DFT results

gallium antimonide (GaSb) by PBEsol → longitudinal speed of sound in a polycrystal 4.078 km/s, transverse speed of sound in a polycrystal 2.353 km/s, elastic Debye temperature 254.3 K [measured: longitudinal speed of sound 4.26 km/s (298 K), transverse speed of sound 2.52 km/s, Debye temperature 266 K (referred to 0 K)]
Ge3Si3N8 (space group R3, no. 146), neutral vacant nitrogen site (Va_N) (next to 2 Ge and 1 Si), 28 atoms per supercell by LDA (remark: doubtful) → net spin moment of the cell 0.405 μB, largest spin moment on one atom 0.052 μB
Tl2BaTe2O8 (space group R-3m) by PBE → net moment 0.00 μB per atom
cesium cadmium bromide (CsCdBr3) (space group P63/mmc, no. 194) by r2SCAN → density 4.56 g/cm³, energy above competing phases -24 meV/atom, cohesive energy 2.65 eV/atom [measured: density 4.77 g/cm³ (hexagonal)]
Ga5AlP4As2 (space group P3m1, no. 156), gallium-site zinc (Zn_Ga) (site 3 of 5), 1/15 substitution by PBE → lattice constant a 3.947 Å, lattice constant c 19.58 Å, mean distance from the doped site to its 4 nearest neighbours 2.420 Å, change in volume per atom -0.327 %
In2TeS (space group R3m, no. 160), start: r²SCAN by GW (G0W0 from r²SCAN) → calculated band gap 1.08 eV
AlBP2 (space group P3m1, no. 156), under uniaxial strain of -3% in the [1-100] direction by PBEsol → shear modulus (Hill average) 68.77 GPa, Young's modulus (Hill average) 171.5 GPa, energy relative to the unstrained cell 8.399 meV/atom, uniaxial stress, positive in tension -5.423 GPa, Poisson's ratio (Hill average) 0.247, longitudinal speed of sound in a polycrystal 8.741 km/s
TeO2 (space group P21/c) by HSE06 → calculated least direct gap 3.27 eV [measured: TeO2 (alpha-TeO2 (paratellurite), P41212): smallest direct gap 3.79 eV (powder, diffuse reflectance spectroscopy)]
lithium iron oxide (Li2FeO3) (space group Cc, no. 9) by PBE+U → net moment 0.00 μB per atom
lithium strontium magnesium oxide (Li2Sr2Mg2O5) (space group P-3m1, no. 164) by revTPSS → calculated smallest direct gap 3.631 eV
barium lanthanum titanium oxide (BaLa2Ti3O10) (space group Cmcm, no. 63) by HSE06 → calculated least direct gap 3.65 eV
TiNb2CN2 (space group P-6m2, no. 187) by r2SCAN (remark: doubtful) → Drude plasma energy (along c) 3.695 eV
CsK3Cl4 (space group Pm-3m), +1.6% biaxial strain in the (001) plane, other dimensions held by HSE06 → calculated smallest direct gap 5.706 eV
URuGa (space group P-62m) by r2SCAN → net moment 0.68 μB per atom
lutetium bismuth chloride (LuBiCl6) (space group P-6, no. 174) by r²SCAN+rVV10 → net moment 0.00 μB per atom
Sn2GeSi5 (space group Cmm2, no. 35) by HSE06 → calculated band gap 0.71 eV